First-principles data

rhombohedral Y3O3S [#148] was studied in r²SCAN+SOC (remark: The undoped crystal's own electrons and holes change the coefficient by 10 μV/K or more up to 10¹⁸ per cm³ at 600 K and up to 10¹⁹ at 900 K, and the second set's often at heavier doping and lower temperature too. Those values, of which some even have their sign reversed, hang on the gap, and on giving electrons and holes the same relaxation time. r2SCAN usually makes a gap too narrow. HSE06 gives these bands a gap of 1.39 eV), where its relaxation-time-normalized electrical conductivity of the undoped crystal parallel to the a axis at 600 K equals 0.0020 ×10¹⁸ per Ω m s, its relaxation-time-normalized electrical conductivity of the undoped crystal parallel to the a axis at 900 K equals 0.067 ×10¹⁸ per Ω m s, its intrinsic electrical conductivity in the c direction divided by the relaxation time at 600 K equals 0.0011 ×10¹⁸ per Ω m s and its intrinsic electrical conductivity in the c direction divided by the relaxation time at 900 K equals 0.032 ×10¹⁸ per Ω m s.
Conduction electrons in tetragonal BiCa2Ba2SbS [#107] was studied in r²SCAN+SOC (remark: The undoped crystal's own electrons and holes change the coefficient by 10 μV/K or more up to 10¹⁸ per cm³ at 600 K and up to 10¹⁹ at 900 K, and the second set's often at heavier doping and lower temperature too. Those values hang on the gap, and on giving electrons and holes the same relaxation time. r2SCAN usually makes a gap too narrow. HSE06 gives these bands a gap of 0.56 eV), where its maximum PF/τ at 900 K with a Seebeck coefficient of at least 100 μV/K in magnitude equals 13 ×10¹⁰ W/(m K² s).
Within r²SCAN, the neutral V_Mg defect in orthorhombic SnMg2GeN4 [#31] (Mg-rich) is found to have an energy of formation of 6.9 eV.
monoclinic Zn2CdNa2O4 [#12] was studied in HSE06, where its calculated smallest valence-to-conduction band separation at the same k-point equals 2.46 eV and its calculated SOC-corrected band gap equals 2.39 eV.
Within r²SCAN shifted to the HSE06 gap, rhombohedral IrY6O12 [#148] is found to have a calculated absorption onset energy minus bandgap of 0.12 eV, a lowest photon energy with direct absorption coefficient α_dir ≥ 10 μm⁻¹ of 2.43 eV, a direct optical absorption coefficient α at λ = 589 nm of 0.00 per μm and a theoretical maximum power conversion efficiency of a 0.5 μm thick solar cell from direct absorption of 15.6 %.
Within r²SCAN, orthorhombic Al2Nb3Ti3 [#47] is found to have an abs. cross section per particle volume (small sphere in water, 400–700 nm) of 12 μm²/μm³ and an abs. cross section per particle volume (small sphere in water, 700–1350 nm) of 3.9 μm²/μm³.
Within optPBE-vdW, the neutral V_Ge defect (site 5 of 6) in trigonal Ge2SSe [#156] (48-atom cell) is found to have a calculated largest gap near E_F of 0.240 eV and a calculated E_gap (HOMO-LUMO) of 0.000 eV. In experiments on undoped Ge2SSe (alloy, Pnma), the band gap is 1.28 eV (optical absorption).
Within r²SCAN+U, monoclinic nickel metaborate [#15] is found to have an E_hull of 0.0 meV per atom and a density ρ of 4.46 g cm⁻³.
Within r²SCAN+rVV10, the (1 1 0) cubic sodium telluride surface [#225] (terminated by Na2Te over Na2Te) is found to have a surface energy per unit area of 0.4 J m⁻².
Holes in CrGa4 [Im-3m] was studied in HSE06+SOC, where its Seebeck coefficient α for a doping density of 1e+18/cm³ at 900 K equals 23 μV/K, its Seebeck coefficient α for a doping density of 1e+19/cm³ at 900 K equals 25 μV/K, its Seebeck coefficient α for a doping density of 1e+20/cm³ at 900 K equals 41 μV/K and its Seebeck coefficient α for a doping density of 1e+21/cm³ at 900 K equals 86 μV/K.
Within HSE06, tetragonal Ga2ZnMgBa [#119] (-1% uniaxial strain along [110]) is found to have a calculated E_gap of 0.0 eV.
Within r²SCAN, the (1 2 0) tetragonal VNb9O25 surface [#82] (terminated by O over O, O and O) is found to have a surface energy per unit area of 1.1 J m⁻².
a largely disordered Ta3Sr electrode on Al2O3, with 7 interfacial O atoms per nm² was studied in r²SCAN (remark: a learned potential made the glass; this method failed its lab check), where its WF_eff equals 3.078 eV.
triclinic In2SbAsS6Se2 [#1] was studied in PET-OMAD-S (machine-learned potential), where its bulk modulus B equals 15 GPa.
Within HSE06, the C_N defect in monoclinic AlCa3N3 [#14] (site 4e at 0.26 0.62 0.53) is found to have a donor level (+/0) above E_v of 0.84 eV, a donor level (+/0) below E_c of 2.80 eV, an acceptor level (0/-) above E_v of 1.63 eV and an acceptor level (0/-) below E_c of 2.01 eV.
Within rev-vdW-DF2, the neutral V_Pb defect in trigonal PbLa2I2 [#164] (35-atom cell, from the pure elements) (remark: doubtful: it includes the strain energy of another functional's geometry) is found to have an energy of formation of 2.3 eV.
Y6P2TeS3 [C2/m] was studied in r²SCAN, where its calculated SOC-corrected band gap equals 0.00 eV.
tetragonal Zn3Sr2Ge5 [#115] was studied in r²SCAN, where its density ρ equals 5.737 g cm⁻³, its average nearest-neighbor distance equals 2.732 angstrom, its cell parameter a equals 4.604 angstrom, its length of lattice vector c equals 10.03 angstrom and its average first-shell bond length around the Ge site equals 2.605 angstrom.
Within r²SCAN, rhombohedral GaAg2Ca4 [#166] (remark: metallic, and in good metals electrons carry most of the heat) is found to have a B/G of 1.72, a longitudinal acoustic velocity of 3.90 km/s, a transverse elastic wave velocity v_t of 2.23 km/s, a mean acoustic wave velocity of 2.48 km/s, a Debye characteristic temperature of 243 K and a κ_min of 0.50 W/m-K.
Within r²SCAN+U, tetragonal FeCuTeO6 [#102] is found to have a hole effective mass in the ab plane of 1.9 m₀ and a m_h* along c of 3.2 m₀.
The Sr 3d5/2 core level of SrO2 [Pnma] was studied in HSE06, where its binding energy relative to the valence band maximum equals 130.35 eV.
Within r²SCAN+rVV10 shifted to the HSE06 gap, hexagonal GaZnLa3Se7 [#173] is found to have a refractive index in the long-wavelength limit of 2.70, a high-frequency dielectric constant of 7.27, a 589 nm refractive index of 2.92, a Δn(λ → ∞) of 0.098, a double refraction for 589 nm light of 0.113 and a lowest photon energy with direct absorption coefficient α_dir ≥ 1 μm⁻¹ of 3.00 eV.
hexagonal GaNbNi2 [#194] was studied in r²SCAN, where its ħω_p equals 2.55 eV, its Fermi-surface rms average of v_F equals 2.47 ×10⁵ m/s, its ρ·λ equals 21.8 ×10⁻¹⁶ Ω m², its minimum plasma energy ħω_p equals 2.02 eV, its maximum Drude plasma frequency equals 2.77 eV and its ρλ product along the best axis equals 19.5 ×10⁻¹⁶ Ω m².
Within PBEsol+DMFT, rhombohedral RhNiAu2O4 [#166] (1 + 1 superlattice) is found to have a largest screened d-shell local moment in the paramagnetic phase of 1.756 μB and a maximum short-time (τ = 0) d-shell moment of 1.828 μB.